First-principles data

Na₄TiS₄ (I-42m)
functional: HSE06
calculated least direct gap: 3.68 eV
density: 1.77 g/cm³
energy above competing phases: 49 meV/atom

KYS₂ (R-3m)
functional: rVV10
volume: 25.9 Å³/atom
lab value: volume = 25.54 Å³/atom (293 K, diffraction)

potassium chlorate(V) (R3m), gap: G0W0
functional: the Bethe-Salpeter equation (on r2SCAN's bands)
binding energy of the lowest singlet exciton by the Bethe-Salpeter equation: 2.947 eV
height of the first bright exciton above the lowest singlet: 0.000 meV
total oscillator strength of the first bright exciton: 0.39 per nm³
height of the lowest singlet exciton above the lowest triplet: 1099.6 meV

Co₂Pt₄Ga (C2/m)
functional: r²SCAN
magnetic moment: 0.67 μB/atom